Computed values

Compound; Space group; System; observed; Theory; Remark; Result
titanium iron antimonide (Ti5FeSb3); P6_3/mcm; -; -; r²SCAN; -; "theoretical density 6.94 g/cm3; cohesive energy (E_coh) 4.48 eV atom⁻¹; DOS(EF) 0.70 per eV per atom"
C15 ZrFe2; Fd-3m; -; saturation moment per atom 1.04 μB (cubic Laves, polycrystal, 4.2 K, saturation magnetization); MS2; -; net spin moment 1.0 Bohr magnetons per atom
CuAu-ordered Ga0.5Al0.5As; P-4m2; O substituting for As (O_As); -; HSE; -; "ε(+/-) − Ev 1.17 eV; Ec − ε(+/-) 0.67 eV"
indium bismuthide; P4/nmm; -; -; vdW-DF-cx; -; "theoretical density 9.15 g/cm3; DOS(EF) 0.21 per eV per atom"
diiron silicide; P-3m1; -; Fe2Si (phase not stated): formation enthalpy -77.9 kJ/mol; r²SCAN; -; formation enthalpy -0.2 eV atom⁻¹
Bi2Ge2S5; P-3m1; -; -; vdW-DF-cx; -; mean atomic volume 23 Å³/atom
La2LuO3; P-3m1; -; -; GGA-PBEsol; -; frequency of the lowest Γ-point optical mode (negative values denote imaginary frequencies) 90.48 cm-1
AgGeTaO5; C2/c; -; -; r²SCAN; -; "main component Vzz of the EFG tensor at Ag 8.48 ×10²¹ V/m²; (Vxx − Vyy)/Vzz at the Ag site 0.30; main component Vzz of the EFG tensor at Ge -1.79 ×10²¹ V/m²; (Vxx − Vyy)/Vzz at the Ge site 0.23; modulus of the germanium nuclear quadrupole coupling e²Qq/h 8.47 MHz; frequency of the uppermost Ge NQR line 1.41 MHz"
calcium nickel gallium germanide (Ca2Ni3GaGe4); P-4m2; -; -; r²SCAN; -; "shear modulus 40.0 GPa; Young's modulus E 106 GPa; negative ratio of transverse to axial strain 0.32; theoretical density 6.12 g/cm3; K 98.5 GPa; universal anisotropy index A^U 0.23"
strontium bismuth gallium sulfide (SrBiGaS4); P2_1/m; -; -; r2SCAN+rVV10; -; "modulus of the bismuth nuclear quadrupole coupling e²Qq/h 308 MHz; frequency of the uppermost Bi NQR line 50.9 MHz; main component Vzz of the EFG tensor at Ga -1.81 ×10²¹ V/m²; (Vxx − Vyy)/Vzz at the Ga site 0.96; modulus of the gallium nuclear quadrupole coupling e²Qq/h 7.50 MHz; frequency of the uppermost Ga NQR line 4.29 MHz"
CS14; R-3m; -; volume 25.30 Å³/atom (diffraction); rVV10; -; mean atomic volume 25 Å³/atom
manganese carbodiimide; R-3m; -; -; PET-OMat-S (machine-learned potential); -; mean atomic volume 12 Å³/atom
Al–Si–P–O glass (18.2 at.% Al, 13.2 at.% Si, 4.3 at.% P and 64.3 at.% O); -; -; -; r2SCAN+rVV10; a learned potential made the glass; "harmonic cV at 100 K 0.257 J g⁻¹ K⁻¹; harmonic cV at 150 K 0.415 J g⁻¹ K⁻¹; harmonic cV at 200 K 0.550 J g⁻¹ K⁻¹; harmonic cV at 250 K 0.663 J g⁻¹ K⁻¹; harmonic cV at 300 K 0.756 J g⁻¹ K⁻¹; harmonic cV at 400 K 0.894 J g⁻¹ K⁻¹"
Mo-Co-Rh compound Mo2CoRh; Pmmm; -; -; r²SCAN; -; "average Bader volume per Mo atom 13.8 Å3; average Bader volume per Co atom 11.9 Å3; average Bader volume per Rh atom 15.9 Å3"
manganese scandium indium fluoride (MnScInF6); P312; -; -; r2SCAN+U shifted to the HSE06 gap; -; "n∞ 1.60; electronic contribution to the dielectric constant 2.56; index of refraction n for 589 nm light 1.63; optical anisotropy Δn in the long-wavelength limit 0.012; birefringence (λ = 589 nm) 0.012; reciprocal dispersive power 27"
LaCuO3; Pnma; -; -; r²SCAN; -; "La 5d electron count per atom (filled states) 1.1; VBM-referenced center of mass of the occupied La 5d partial DOS -3.09 eV; La 4f electron count per atom (filled states) 0.2; VBM-referenced center of mass of the occupied La 4f partial DOS -2.25 eV; Cu 3d electron count per atom (filled states) 8.9; VBM-referenced center of mass of the occupied Cu 3d partial DOS -3.70 eV"
magnesium germanium phosphide; P-4m2; -; -; r2SCAN + spin-orbit coupling; The undoped crystal's own electrons and holes change the coefficient by 10 μV/K or more up to 10¹⁸ per cm³ at 600 K and up to 10¹⁹ at 900 K, and the second set's often at heavier doping and lower temperature too. Those values, of which some even have their sign reversed, hang on the gap, and on giving electrons and holes the same relaxation time. r2SCAN usually makes a gap too narrow. HSE06 gives these bands a gap of 1.01 eV; "Seebeck coefficient at zero doping and 300 K with 1/τ(E) ∝ DOS(E) -939 μV K⁻¹; Seebeck coefficient at zero doping and 600 K with 1/τ(E) ∝ DOS(E) -474 μV K⁻¹; Seebeck coefficient at zero doping and 900 K with 1/τ(E) ∝ DOS(E) -318 μV K⁻¹"
Ta-V-Sn compound Ta3VSn4; Amm2; -; -; GGA-PBEsol; -; "isotropic aggregate VP 3.986 km/s; speed of sound (shear waves, polycrystal) 2.018 km/s; Debye temperature (elastic) 243.0 K"
molybdenum gold carbide (Mo2AuC); P6_3/mmc; -; -; PET-OMAD-S (machine-learned potential); -; compression modulus 228 GPa
Zr-Rh-Ir compound Zr2Rh3Ir3; Pmmm; -; -; r²SCAN; -; N(EF) 0.68 per eV per atom
Ga12OS11; P321; -; -; HSE06+D3; -; formation enthalpy -0.8 eV atom⁻¹
hafnium titanium niobium nitride (Hf2TiNbN4); I-4m2; -; -; r²SCAN; -; "lattice constant a 4.442 Å; c 8.860 Å; theoretical density 10.52 g/cm3; average nearest-neighbor distance 2.197 Å; shortest interatomic distance 2.186 Å"
Li2MgCrRe2B6P12; Cm; -; -; r²SCAN; -; net spin moment 0.0 Bohr magnetons per atom
HfB2O5; P1; start: r²SCAN; -; GW (G₀W₀@r2SCAN); -; calculated E_gap 7.4 eV